According to HSE06 hybrid DFT, LaBi3O4Br4 (space group Amm2, #38) has a calculated band gap of 3.15 eV. According to HSE06 hybrid DFT, Li2BaTe2 (space group Pnma, #62) has a calculated band gap of 2.47 eV. According to BLYP, Ag3Al5 (space group Fmm2, #42) has a calculated band gap of 0.00 eV. At the r2SCAN meta-GGA level, Ca2Rh3Bi (space group R-3m, #166) shows a calculated band gap of 0.00 eV. At the HSE06 hybrid DFT level, SrZrSe3 (space group Pnma, #62) shows a calculated band gap of 0.75 eV. At the r²SCAN+D3(BJ) level, Hf4CuZn3 (space group P4/mmm, #123) shows a calculated band gap of 0.00 eV. According to PBEsol+DMFT, Ti3AuN (space group Pm-3m) (+3% biaxial strain in the (001) plane) has a calculated band gap of 0.00 eV. According to HSE06 hybrid DFT, BaLaNiO4 (space group I4mm) has a calculated band gap of 0.00 eV. At the r2SCAN meta-GGA level, a thin film exposing the (100) face of LaVO3 (thickness ≈ 8 Å) (remark: not the ground state) shows a calculated band gap of 0.32 eV. At the HSE06 hybrid DFT level, CaScPu2O8 (space group Pmmn) shows a calculated band gap of 2.64 eV. At the r2SCAN meta-GGA level, RuAu2Zn5 (space group I4/mmm, #139) shows a calculated band gap of 0.00 eV. According to HSE06 hybrid DFT, In4GaAsSb4 (space group Imm2, #44) (-0.8% equibiaxial strain in (001)) has a calculated band gap of 0.20 eV. According to HSE06 hybrid DFT, BeCN2 (space group Cm, #8) has a calculated band gap of 3.76 eV. According to HSE06 hybrid DFT, In2GaAlAs3P (space group Cm, #8) has a calculated band gap of 1.27 eV. According to HSE06 hybrid DFT, HfCuSn (space group P63mc) (-1% uniaxial strain along [1-100]) has a calculated band gap of 0.00 eV. According to BEEF-vdW, Ti2CAs (space group P63/mmc, #194) has a calculated band gap of 0.00 eV. According to r2SCAN meta-GGA, La4Co2SiGe3 (space group Cm, #8) has a calculated band gap of 0.00 eV. At the HSE06 hybrid DFT level, ordered W0.875Mo0.125Te2 (space group Pm, #6) shows a calculated band gap of 0.00 eV. At the DFT (PBEsol) level, SrBi2SnO6 (space group R3, #146) (remark: doubtful: the cells may differ in a second way, such as a distortion that only some of them made, so their differences needn't come from the stated change) shows a calculated band gap of 2.83 eV. At the r2SCAN meta-GGA level, Tl2NiPt3Se6 (space group P-3m1, #164) shows a calculated band gap of 0.10 eV. According to HSE06 hybrid DFT, K2Na3GaBr6 (space group C2/m) has a calculated band gap of 4.22 eV. At the HSE06 hybrid DFT level, Ba2V(BO3)2 (space group C2/m, #12) shows a calculated band gap of 3.72 eV. According to HSE06 hybrid DFT, Mg30MnFeO32 (space group Pmmm, #47) has a calculated band gap of 3.84 eV. At the r²SCAN+rVV10 level, AgCrP2S6 (space group P2/c) (remark: not the ground state) shows a calculated band gap of 1.22 eV. As measured, it has an optical gap of 1.32 eV (300 K, absorption onset from transmission and reflection).